1. tetragonal TlInSe2 (space group I4/mcm): DFT (PBEsol) softest optical mode frequency at q = 0 (negative if unstable) 18.64 cm-1
2. NaSrHg2 (space group P4/nmm, no. 129): r2SCAN meta-GGA total magnetic moment per atom 0.00 μB/atom
3. CdTl2Te4 (space group I-4, no. 82): PET-OMAD-S (machine-learned potential) (remark: without LO-TO splitting) highest Γ-point phonon frequency 153 cm-1
4. CrB-type VB: DFT (PBEsol) ρ 5.792 g/cm3, mean NN distance 1.998 Å, lattice parameter along the a axis 3.014 Å, lattice constant b 7.971 Å, cell length c 2.948 Å, average V-site bond length (7 nearest neighbors) 2.239 Å [experiment: density = 5.44 g/cm³ (CrB type, pycnometry), a = 3.059, b = 8.046, c = 2.971 Å (polycrystal, X-ray diffraction, on the paper's own axes)]